r²SCAN+rVV10 run on orthorhombic Se2 Sn1 Te5 Y2 [#63] finished: total solar absorptance of a smooth, flat surface = 42 %, localized surface plasmon resonance quality factor −ε1/ε2 at 633 nm = 0.93, R at 633 nm = 63 %, T_vis (daylight, 10 nm thick film) = 53 %, polarization-dependent reflectance difference (633 nm) = 48 points, second-highest principal plasma energy divided by the highest = 1
GGA-PBEsol run on SrMg2Sb2 [P-3m1] (remark: without LO-TO splitting) finished: highest Γ-point phonon frequency = 238 cm-1
HSE run on tetragonal O2 Sr1 [#139] finished: calculated minimum direct band gap = 4.59 eV, density ρ = 4.74 g/cm³ [expt.: density = 4.78 g/cm³]
LDA+U run on hexagonal Mg2 O8 Pd3 [#186] finished: electron effective mass = 1.37 mₑ
SCAN run on IrSn2 [Fm-3m] finished: density of states within about 0.4 eV of the Fermi energy = 0.405 states/eV per atom
a learned potential, on a structure that the potential relaxed and DFT didn't run on trigonal In1 Mg2 Sc3 [#164] finished: volume after relaxation with a machine-learning interatomic potential instead of DFT = 22.30 Å3/atom, formation energy from a machine-learning potential on its own relaxed structure without DFT relaxation = -0.239 eV atom⁻¹, MLIP energy above competing phases (MLIP-relaxed structure, no DFT relaxation) = 1 meV per atom
r²SCAN+U run on triclinic Fe7 K2 O11 [#1] finished: E_form = -1.56 eV atom⁻¹
GGA-PBEsol run on MgCdSi2As2P2 [P-4], 2 + 2 superlattice finished: calculated energy band gap = 1.26 eV
GGA-PBEsol run on B3BiAsSb [P3m1], (11-20) surface, 7.3 Å film finished: surface energy = 1.10 J/m^2
r²SCAN run on orthorhombic As1 Ca1 Co1 [#62] finished: density ρ = 4.99 g/cm³, cohesive energy per atom = 3.92 eV atom⁻¹, N(EF) = 0.073 per eV per atom
r²SCAN run on Th2Ni2In [Cmmm] finished: density ρ = 10.48 g/cm³, decomposition energy (negative if stable) = 13 meV per atom, cohesive energy per atom = 5.23 eV atom⁻¹, N(EF) = 0.75 per eV per atom
r²SCAN+D3(BJ)-ATM run on K3TaO8 [I-42m], -1.5% biaxial strain in the (001) plane finished: total (electronic + ionic) dielectric constant = 9.7
GGA-PBE run on TiP-type ZrAs [#194], +3.6% (0001) biaxial strain finished: density of states within about 0.2 eV of the Fermi energy = 0.356 states/eV per atom
GGA-PBE run on TiO₂(B) [#12] finished: mean atomic volume = 12.2 Å3/atom [expt.: TiO2 (P42/mnm): volume = 10.40 Å³/atom (diffraction)]
r²SCAN, of the electrons alone, at long wavelengths run on orthorhombic Ba1 N2 Si1 [#64] finished: refractive index = 2.214, optical birefringence = 0.067
GGA-PBE run on orthorhombic Co1 Cr1 O4 [#63] finished: E_form = -1.45 eV atom⁻¹